Simulation summary

r2SCAN+U run on MnFe(PO4)2 (#31) finished: average volume per atom = 11.5 Å³/atom
MACE-MPA-0 (machine-learned potential) run on CsPrCdSe3 (Cmcm) finished: average volume per atom = 34.6 Å³/atom; vs expt.: volume = 32.43 Å³/atom (153 K, diffraction)
r2SCAN run on CuPb2As3 (#9) finished: average volume per atom = 27.5 Å³/atom
vdW-DF-cx run on CaZn2 (#74) finished: average volume per atom = 20.2 Å³/atom
PBE run on cubic BaTiO3 (#221) finished: average volume per atom = 13.0 Å³/atom; vs expt.: volume = 12.87 Å³/atom (diffraction)
MACE-MPA-0 (machine-learned potential) run on Mn2FeNi (#25) finished: average volume per atom = 10.9 Å³/atom
r2SCAN+U run on CaZrV2O7 (#5) finished: average volume per atom = 13.8 Å³/atom
r2SCAN run on BaSrMgIn (#216) finished: average volume per atom = 37.2 Å³/atom
r2SCAN+D3(BJ)-ATM run on GeSeTe (#71), pressurized to 1.5 GPa finished: average volume per atom = 28.8 Å³/atom
N12 run on Sn4C2TeSe (P-6m2) (remark: doubtful: it relaxed to a cell whose proportions differ from the given one's by over 8%) finished: average volume per atom = 19.4 Å³/atom
SevenNet-0 (machine-learned potential) run on SrNiTeO6 (P312) finished: average volume per atom = 13.7 Å³/atom
PBEsol run on CaF2 (Fm-3m) finished: average volume per atom = 13.3 Å³/atom; vs expt.: volume = 13.59 Å³/atom (298 K, diffraction)